Calculated properties

When Cs2RhF6 (space group I4/mmm) is calculated with HSE06 hybrid DFT, the calculated least direct gap is 2.34 eV.
We ran HSE06+SOC on conduction electrons in ordered Hf₀.₅Zr₀.₅O₂ (space group #115) and found that its highest power factor over relaxation time (with a coefficient of at least 100 microvolt per K, 300 K) is 4.8 ×10¹⁰ W/(m K² s).
When Au(001) on NaCl(110) (rock salt structure) is calculated with r2SCAN+rVV10 with HSE06 band edges, the electron barrier is 3.29 eV.
We ran r2SCAN+SOC on WMo3N4 (space group P-3m1) and found that its formation energy is -0.42 eV/atom.
We ran r2SCAN meta-GGA on bcc chromium and found that its bulk modulus is 107 GPa. As measured, it has a bulk modulus of 162 GPa (bcc, polycrystal).
When a N–N defect pair (N_P–N_P) in 3C-gallium phosphide is calculated with r2SCAN meta-GGA, the transition level above valence band (0/-1) is 1.74 eV.
We ran HSE06 hybrid DFT on Mg₄NiO₄(OH)₂ (space group #164) and found that its calculated least direct gap is 5.13 eV.
We ran HSE06 hybrid DFT on Sn 3d5/2 core electrons in foordite tin niobate and found that its binding energy from the valence band top is 482.25 eV.
When I-42d CuInS2(110) on Pnnm InS(100) is calculated with r2SCAN+rVV10 with HSE06 band edges, the valence offset (film less substrate) is 1.24 eV and the conduction offset (film less substrate) is 0.54 eV.
We ran r2SCAN meta-GGA on eta-W₆Fe₆C and found that its volume is 12.9 Å³/atom. Experimentally, W6Fe6C (Fd-3m) has a volume of 12.56 Å³/atom (diffraction).
We ran DFT-LDA on ordered Cs₂Sr₀.₅Ca₀.₅MgBi₂ (space group #40) (remark: doubtful: it includes the strain energy of another functional's geometry) and found that its formation energy is -0.72 eV/atom.
We ran r2SCAN meta-GGA on a (101̄1)-oriented Cu₃VTeS₃ surface (space group #160) (terminated by half a layer of Cu over Te, from the bulk band edges) and found that its surface ionization energy is 4.30 eV.
We ran r2SCAN meta-GGA on SrIn₄Ga (space group #63) and found that its formation energy is -0.28 eV/atom.
We ran r2SCAN+U on CoTiNb₂O₈ (space group #5) and found that its density is 5.19 g/cm³ and its energy above competing phases is 40 meV/atom.
We ran r2SCAN meta-GGA on Cu₂RuO₆ (space group #11) and found that its density is 4.24 g/cm³, its energy above competing phases is 95 meV/atom, its cohesive energy is 4.13 eV/atom and its states at Fermi level is 0.17 per eV per atom.
When Sc₄HfIr₅ (space group #123) is calculated with r2SCAN meta-GGA, the bulk modulus is 182 GPa.
We ran CHGNet 0.3.0 (machine-learned potential) on Y₂Pd₂In (space group #127) and found that its elastic constant C44 is 12.79 GPa, its Poisson's ratio (Hill average) is 0.426, its longitudinal speed of sound in a polycrystal is 3.380 km/s, its transverse speed of sound in a polycrystal is 1.210 km/s and its elastic Debye temperature is 144.9 K.
When InSn₂Bi (space group #123) is calculated with r2SCAN+rVV10, the bulk modulus is 51 GPa.
We ran r2SCAN meta-GGA on CaAuInGa (space group C2/m) (at 1.5 GPa) and found that its lowest optical phonon at the zone centre (negative if imaginary) is 65.90 cm⁻¹.
We ran r2SCAN meta-GGA on CuPSe (space group Pnma) and found that its permittivity at 633 nm (ε1) is 11 and its permittivity at 633 nm (ε2) is 6.3.
We ran r2SCAN meta-GGA on Ba₃Pt₇B₂ (space group #166) and found that its interband ε2 (0.5 eV) is 45, its interband ε2 (0.75 eV) is 40, its interband ε2 (1 eV) is 51, its interband ε2 (1.25 eV) is 29, its interband ε2 (1.5 eV) is 19 and its interband ε2 (2 eV) is 15.
When Sr₂PdAl₄Si₃ (space group #115) is calculated with r2SCAN meta-GGA, the states at the Fermi level is 0.22 per eV per atom.
We ran DFT (PBEsol) on a neutral Al vacancy (site 4 of 4) in TiAl7 (space group C2/m) (32-atom cell) and found that its density of states within about 0.4 eV of the Fermi level is 0.526 states/eV per atom.
When Na₂NiZnO₄ (space group #10) (-1.2% uniaxial strain along [100]) is calculated with r2SCAN meta-GGA, the lowest optical phonon at the zone centre (negative if imaginary) is 149.8 cm⁻¹.